Simulation summary

## Mg2Pt5ZnB2 (P4/mbm, #127)
DFT-r2SCAN results
absorption of a small sphere in water (400 to 700 nm): 16 μm²/μm³
absorption of a small sphere in water (700 to 1350 nm): 5.4 μm²/μm³

## Cd3SeS2 (Fdd2, #43), N(S), 8a site at (0, 0, 0.63)
DFT-HSE06 results
transition level above valence band (+3/+2): 0.04 eV
transition level below conduction band (+3/+2): 1.86 eV
transition level above valence band (0/-1): 0.46 eV
transition level below conduction band (0/-1): 1.44 eV

## arsenopyrite-type RuSbTe (P2_1/c, #14), Se(Te), in the growth environment that most promotes this defect
r²SCAN with HSE06 band edges results
formation energy with Fermi level at valence band top (charge 0): 0.20 eV
formation energy with Fermi level at valence band top (charge -2): 2.63 eV

## NiLi2CuO4 (P2/m, #10)
PET-OMat-S (machine-learned potential) results
volume: 9 Å³/atom

## K4CaUSi4O14 (P-4n2, #118)
DFT-r2SCAN results
remark: has imaginary modes
most imaginary phonon frequency: -70 cm-1
highest phonon frequency: 1134 cm-1
highest longitudinal phonon frequency at gamma: 1134 cm-1

## RuIr2Cu (P4/mmm)
PET-OMat-S (machine-learned potential) results
lowest optical phonon at the zone centre (negative if imaginary): 107.7 cm⁻¹

## interface between Co (0001) and spinel-type ZnGa2O4 (001)
r²SCAN+rVV10 with HSE06 band edges results
electron barrier: 1.14 eV

## La2Ga2Pb3 (C2/m)
DFT-r2SCAN results
formation energy: -0.5 eV/atom

## ordered Sc0.5In0.25Al0.25N (P4mm, #99), +2.25% isotropic strain within the (001) plane
DFT-HSE06 results
strain normal to the (001) plane: -1.647 %

## Ca3LaRh (C2/m, #12)
DFT-r2SCAN results
absorption of a small sphere in water (400 to 700 nm): 36 μm²/μm³
absorption of a small sphere in water (700 to 1350 nm): 7.6 μm²/μm³

## Li2NiMn2TiO8 (C2/m, #12)
r²SCAN+U results
electron mass (along b): 1.3 m_e
electron mass (at 5° from a): 5.3 m_e
electron mass (at 5° from the normal to the ab plane): 22 m_e

## HgIn2Te4 (I-42m, #121)
DFT-PBEsol results
theoretical band gap: 0.4 eV
expt.: band gap = 0.9 eV (defect stannite, single crystal, 300 K, direct, E perpendicular to c, electroreflectance)

## SnSi2 (P3m1, #156), +3.6% isotropic strain within the (0001) plane
r²SCAN0 results
remark: doubtful
theoretical smallest direct gap: 0.983 eV

## tetragonal Pt2Si (112) on a tetragonal ZnSnP2 (110) substrate
r²SCAN+rVV10 with HSE06 band edges results
remark: this method failed a lab check: a barrier's change between two metals on one substrate
electron barrier: 0.73 eV
hole barrier: 0.98 eV

## amorphous Si64P20B9Al7 oxide
r²SCAN+rVV10 results
remark: a learned potential made the glass
longitudinal speed of sound: 5.64 km/s
transverse speed of sound: 3.36 km/s

## Ca4N2S (Cmcm, #63)
DFT-r2SCAN results
shear modulus: 41.3 GPa
Young's modulus: 104 GPa
Poisson ratio: 0.26
density: 2.76 g/cm³
hydrostatic bulk modulus: 71.5 GPa
universal anisotropy index: 0.26

## SbP5O14 (Pnma, #62), C(O), crystallographic site 8d, x/a = 0.12, y/b = 0.5, z/c = 0.68
r²SCAN with HSE06 band edges results
zero phonon line (hole capture at charge -2): 3.39 eV
relaxation energy (hole capture at charge -2): 1.41 eV
mean phonon energy (hole capture at charge -2): 101 meV
classical barrier to nonradiative capture (hole capture at charge -2): 0.70 eV
emission peak if radiative (hole capture at charge -2): 1.98 eV
emission width at 300 K (hole capture at charge -2): 0.91 eV

## Mg3Cu4P4 (Immm, #71)
DFT-r2SCAN results
field gradient Vzz (Cu): 0.89 ×10²¹ V/m²
field gradient's asymmetry (Cu): 0.93
quadrupole coupling size (Cu): 4.76 MHz
highest NQR line (Cu): 2.70 MHz

## ScZrTi2Sb2 (I4mm, #107)
MACE-MPA-0 (machine-learned potential) results
lowest optical phonon at the zone centre (negative if imaginary): 82.54 cm⁻¹

## ordered Ga0.6In0.4P0.8Sb0.2 (Imm2, #44)
DFT-PBEsol results
lowest optical phonon at the zone centre (negative if imaginary): 33.27 cm⁻¹

## Sc3Ag2Sn4 (C2/m, #12)
DFT-r2SCAN results
mean interband ε2 from 800 to 2500 nm: 32

## GeTa3(PO4)6 (R3, #146)
DFT-r2SCAN results
energy above hull: 7 meV/atom
cohesive energy: 5.97 eV/atom
density: 4.23 g/cm³
formation energy with spin-orbit coupling: -2.547 eV/atom

## EuCrO4 (I4_1/amd, #141), for T = 600 K
DFT-r2SCAN results
cubic forces at classical thermal displacements percent of harmonic: 22
four phonon percent of heat carrying phonons scattering: 14
tunnelling percent of conductivity: 10

## CsHoZnTe3 (Cmcm, #63)
rVV10 results
volume: 36 Å³/atom
expt.: volume = 35.31 Å³/atom (153 K, diffraction)